Simulation summary

Compound & Symmetry & Case & measured & Method & Calculated band-gap energy [eV] \\
\hline
trigonal La$_{3}$AlGa$_{4}$SnO$_{14}$ & #143 & - & - & GW (G₀W₀@r2SCAN) & 5.69 \\
orthorhombic Ga$_{2}$Se$_{2}$S & #44 & - & - & DFT-HSE06 & 2.44 \\
orthorhombic FrGaP & #71 & - & - & DFT-HSE06 & 0.25 \\
tetragonal LaBiS & #129 & - & - & DFT-HSE06 & 0.00 \\
Pd2Ag2Al & I4/mmm & - & - & DFT-r2SCAN & 0.00 \\
rhombohedral CdZnSeS & #160 & - & Cd0.5Zn0.5S0.5Se0.5 (wurtzite, P63mc): band gap 2.43 eV (film, 300 K, optical transmission) & GW (G₀W₀@r2SCAN) & 1.95 \\
SrCrF5 & P21/c & - & - & DFT-HSE06 & 5.14 \\
WGaSi & Pbcm & - & - & DFT-r2SCAN & 0.00 \\
monoclinic Ag$_{3}$In$_{2}$GaTe$_{6}$ & #5 & - & - & DFT-HSE06 & 0.64 \\
Ba3CoSb2O9 & P63/mmc & - & - & r2SCAN+U & 2.85 \\
orthorhombic Ag$_{3}$NbSe$_{2}$Te$_{2}$ & #35 & - & - & DD-r2SCANH & 2.03 \\
monoclinic MoWPt$_{4}$Si$_{6}$ & #6 & (001) in-plane biaxial strain of -3% & - & DFT-PBEsol & 0.00 \\
Fe3Pd3Pt2 & Pmmm & - & - & DFT-HSE06 & 0.00 \\
RbK5P2 & P3m1 & - & - & DFT-HSE06 & 0.76 \\
tetragonal NaPtTl$_{2}$F$_{6}$ & #139 & - & - & rSCAN & 0.00 \\
Mn2CrTe3 & Ibam & - & - & DFT-HSE06 & 2.18 \\
CdInPS & R3m & +2.4% uniaxial strain along [0001] & - & DFT-HSE06 & 1.42 \\
monoclinic Co$_{3}$OF$_{5}$ & #6 & - & - & r2SCAN+U & 0.98 \\
orthorhombic ScSI & #59 & - & - & DFT-HSE06 & 2.64 \\
ScNi4In & F-43m & - & - & DFT-r2SCAN & 0.00 \\
trigonal LiSnSbCl$_{6}$ & #149 & - & - & DFT-HSE06 & 2.79 \\
rhombohedral ZnAlPS & #160 & - & - & DFT-HSE06 & 3.00 \\
triclinic ordered GaSe$_{1.75}$S$_{0.25}$ & #1 & - & - & DD-r2SCANH & 1.91 \\
hexagonal NaTe & #194 & - & - & DFT-HSE06 & 0.00 \\